First-principles data

## AuAg3Te2 (R32, No. 155)
r2SCAN+D4 results
volume: 28.6 Å³/atom
lab value: AuAg3Te2 (I4132): volume 23.30 Å³/atom (diffraction)

## Ag$_3$Pd$_2$Zn (P4/mmm, #123)
r2SCAN meta-GGA results
volume: 15.8 Å³/atom

## Co$_2$Se$_5$Y$_2$ (Immm, #71)
r2SCAN+rVV10 results
volume: 23.4 Å³/atom

## ordered ZnS0.25Se0.25Te0.5 (Cm, no. 8)
PET-OMat-S (machine-learned potential) results
volume: 25.7 Å³/atom

## InOs$_2$Ta (Fm$\bar{3}$m, #225)
HSE06 hybrid DFT results
volume: 16.0 Å³/atom

## AcCrO$_8$P$_2$ (P$\bar{3}$, #147)
r2SCAN+U results
volume: 12.4 Å³/atom

## Pb$_6$S$_2$Se$_5$Zn (R3m, #160)
DFT (PBEsol) results
volume: 33.2 Å³/atom

## As$_4$Si$_3$ (I$\bar{4}$2m, #121)
r2SCAN+rVV10 results
volume: 21.6 Å³/atom

## C$_{18}$H$_{10}$FeN$_6$Ni (Pnnm, #58)
r2SCAN+rVV10 results
volume: 11.1 Å³/atom

## ClLaNb$_2$O$_7$Zn (P4/mmm, #123)
DFT (PBEsol) results
volume: 14.6 Å³/atom

## Bi$_3$Sr$_2$Zn$_2$ (C2/m, #12)
r2SCAN+rVV10 results
volume: 30.3 Å³/atom

## In$_3$Pt$_4$Sr$_2$Y (P$\bar{4}$m2, #115)
r2SCAN meta-GGA results
volume: 24.2 Å³/atom

## CsYMgSe3 (Cmcm)
DFT (PBEsol) results
volume: 30.5 Å³/atom

## Pt2Si (I4/mmm)
DFT-LDA results
volume: 15.0 Å³/atom
lab value: volume 15.49 Å³/atom (diffraction)

## InLa$_3$Si (Fmm2, #42)
r2SCAN meta-GGA results
volume: 30.9 Å³/atom

## Cu$_2$Te$_2$Tl (I4/mmm, #139)
r2SCAN meta-GGA results
volume: 25.0 Å³/atom

## CoV$_2$ (I4/mcm, #140)
HSE03 results
volume: 12.2 Å³/atom

## GeHfN$_2$O (Cm, #8)
LAK results
volume: 17.8 Å³/atom

## Ti5NbC3 (C2/m)
r2SCAN meta-GGA results
volume: 13.3 Å³/atom

## Au$_2$S$_4$SiSr (I222, #23)
r2SCAN+rVV10 results
volume: 23.0 Å³/atom

## Mo$_2$Nb$_2$Zr (Cmcm, #63)
DFT (PBEsol) results
volume: 17.2 Å³/atom

## AuCuGeTe$_4$Zn (I$\bar{4}$, #82)
HSE06+D3 results
volume: 27.2 Å³/atom

## CaCuIn$_2$ (Cmcm, #63), under 2 GPa
DFT (PBEsol) results
volume: 20.9 Å³/atom
lab value: CaCuIn2 (Cmcm) at ambient pressure: volume 22.09 Å³/atom (diffraction)

## Al$_4$Ge$_2$RhY (R$\bar{3}$m, #166)
r2SCAN meta-GGA results
volume: 19.1 Å³/atom